Computed values

| crystal | space group | case | method | remark | result | lab value |
|---|---|---|---|---|---|---|
| monoclinic KYb(CO₃)₂ | C2/c | - | DFT-r2SCAN | - | E_f -2.20 eV per atom | - |
| Mg5CdO6 | C2/m | (100) surface, 13.9 Å film | HSE06@PBE | - | conduction band minimum below the vacuum level 3.06 eV | - |
| C54 titanium disilicide | - | at 4 GPa | DFT-PBEsol | - | N(E) within ~0.2 eV of E_F 0.360 states/eV per atom; G_Hill 127.4 GPa; Young's modulus (Voigt–Reuss–Hill average) 305.9 GPa; Poisson's ratio (Hill) 0.200; longitudinal sound velocity v_l (polycrystalline) 8.912 km s⁻¹; transverse wave speed c_T in a polycrystalline solid 5.456 km s⁻¹ | TiSi2 (Fddd): longitudinal speed of sound = 8.63 km/s (at room temperature, from the elastic constants, on a single crystal); TiSi2 (Fddd) at ambient pressure: shear modulus = 115 GPa, Poisson's ratio = 0.24, transverse speed of sound = 5.345 km/s (single crystal, Hill average of Nakamura's measured single-crystal elastic constants); TiSi2 (orthorhombic, Fddd) at ambient pressure: Young's modulus = 255.6 GPa |
| SnSSe | P63mc | sheet, 1 layer | r2SCAN+D3(BJ) | - | cleavage energy E_cl 0.29 J m⁻² | - |
| ordered GaTe₀.₅Se₀.₅ | - | freestanding sheet, parallel bilayer, Te-on-Se stacking | rev-vdW-DF2 | - | calculated min. direct gap 0.779 eV | - |
| monoclinic Ca₃EuN₂H₂ | C2/m | - | DFT-r2SCAN | - | density ρ 3.86 g/cm³; ΔE vs. competing phases 65 meV atom⁻¹; cohesion energy 3.72 eV per atom; electronic density of states at the Fermi level N(E_F) 0.23 per eV per atom | - |
| triclinic ordered Sc₀.₂₅In₀.₂₅Ga₀.₅N | P1 | - | PET-MAD-S 1.6 (machine-learned potential) | - | E_f -0.78 eV per atom | - |
| hexagonal ThAu₂ | P6/mmm | - | PBEsol with the coupling to phonons | - | electronic specific heat coefficient γ 4.78 mJ/(mol K²) | - |
| ilmenite-type lithium metaarsenate | - | - | DFT-r2SCAN | - | B_0 105 GPa | - |
| orthorhombic Ca₃Al₄Si₄ | Immm | - | DFT-r2SCAN | - | density ρ 2.59 g/cm³; ΔE vs. competing phases 137 meV atom⁻¹; cohesion energy 3.84 eV per atom; electronic density of states at the Fermi level N(E_F) 0.41 per eV per atom | - |
| tetragonal KMnWF₆ | P4mm | - | r2SCAN+U | - | net magnetization 0.00 μB per atom | - |
| GaP, doped with 10^17.75 cm⁻³ C, grown at 1000 °C with anion share 0 and 10^−2 bar of hydrogen, annealed at 500 °C | - | - | VASP (PBEsol) | in holes, at the solubility limit | log₁₀(doping limit/cm⁻³) 16.60 | - |
| KTi(SO4)2 | C2/m | - | r2SCAN+U | - | density ρ 2.72 g/cm³; ΔE vs. competing phases -14 meV atom⁻¹ | - |
| tetragonal RaVHO₂ | P4/mmm | double counting: following, kelvin: 600 | PBEsol+DMFT at 600 K | - | percentage of magnetic-ion-derived states at the poorer edge of the DMFT gap E_g, reported as 0 if E_g is zero or set by a wide band 0.0 % | - |
| hexagonal TiCuAl₂ | P6̄m2 | - | PET-MAD-S 1.6 (machine-learned potential) | - | softest optical mode frequency at q = 0 (negative if unstable) 123.6 cm-1 | - |
| rhombohedral Hf₂CO | R3̄m | - | optB88-vdW | - | N(E) within ~0.2 eV of E_F 0.270 states/eV per atom; mean carrier speed at the Fermi energy 6.939 10⁵ m/s | - |